DFT results

WC gives ordered Mo0.5W0.5Pt2 [Pmmm, No. 47] (1 + 1 superlattice) a D(E) averaged from about 0.4 eV below to about 0.4 eV above E_F of 0.563 states/eV per atom. HSE06 hybrid DFT gives Ag2MnAlSe4 [I-4, No. 82] a computed energy gap for one spin direction of 3.11 eV. r²SCAN+rVV10 with HSE06 band edges predicts that Al on Sn's site in Al4SnSe7 [Pc] (in the growth that favours it most) has a midgap formation energy of 1.47 eV. r2SCAN meta-GGA predicts that Zr4N3 [I4/mmm, No. 139] has an ω_log (r2SCAN) of 23.1 meV, a clean-limit London penetration depth (r2SCAN) of 61 nm, a clean-limit coherence length of 44 nm, a spread of SC gap Δ(k) over the FS, r2SCAN of 43 % and a λ⟨ω²⟩ (r2SCAN) of 855 meV². r²SCAN+rVV10 predicts that CsRbHfTe3 [C2/c, No. 15] has a VBM-referenced center of mass of the occupied Te 5s partial DOS of -10.31 eV, a number of 5p electrons per tellurium atom in filled states of 4.8 and a VBM-referenced center of mass of the occupied Te 5p partial DOS of -1.80 eV. r2SCAN meta-GGA predicts that IrSiP [Pmn21] has a formation energy of -0.64 eV atom⁻¹. r²SCAN+U gives Sr3ZnCoO6 [C2/c] (remark: One compound that might be among its lowest competing phases, Sr5Co4O12 (from the Materials Project, space group P-3c1, with 126 atoms in its primitive cell), went uncalculated, so the energy above the hull may be too low) an energy above the convex hull of 0.0 meV per atom. r2SCAN meta-GGA predicts that the (111) surface of V6Ni16Si7 [Fm-3m] (ending in 3 V over 3 Ni) has an electron work function of 4.46 eV. r2SCAN meta-GGA predicts that Sc4RhIr [C2/c, No. 15] has a N(E_F) including spin-orbit coupling of 0.91 per eV per atom and a binding energy per atom relative to free atoms (SOC included) of 5.36 eV atom⁻¹. r²SCAN+rVV10 gives non-crystalline Hf0.71Si0.29O0.938N0.708 (remark: a learned potential made the glass; this method failed its lab check; its conductivities tend to be low) a κ_AF(100 K) of 0.338 W m-1 K-1, a κ_AF(150 K) of 0.467 W m-1 K-1, a κ_AF(200 K) of 0.570 W m-1 K-1, a κ_AF(250 K) of 0.649 W m-1 K-1, a κ_AF(400 K) of 0.787 W m-1 K-1 and a κ_AF(500 K) of 0.834 W m-1 K-1. r2SCAN meta-GGA gives LaY2Au2 [P4/mbm] a cell volume per atom of 26.4 A^3/atom. r2SCAN meta-GGA predicts that CaHfS3 [Pnma, No. 62] (at 300 K) has a 50% thermal conductivity accumulation frequency at 100 nm grain size of 52 cm-1 and a 90% thermal conductivity accumulation frequency at 100 nm grain size of 153 cm-1. r2SCAN meta-GGA gives CaC2-type GdC2 a Gd-5d N(E_F) per eV per Gd atom of 0.38, a Gd-4f N(E_F) per eV per Gd atom of 0.068 and a C-2p N(E_F) per eV per C atom of 0.15. r2SCAN meta-GGA predicts that NbMo15 [Pm-3m, No. 221] has a Mo–Mo nearest-neighbor distance of 2.72 Å and a nearest-neighbour Nb–Mo distance of 2.75 Å. HSE06 hybrid DFT gives ordered Ga0.2Al0.8Sb [Imm2, No. 44] a formation energy of -0.28 eV atom⁻¹. r2SCAN meta-GGA predicts that a (112)-oriented AgAuF4 surface [I4/mcm, No. 140] (outermost layer F, subsurface 2 F) has a mean tensile surface stress (τ_11 + τ_22)/2 of 0.1 N/m.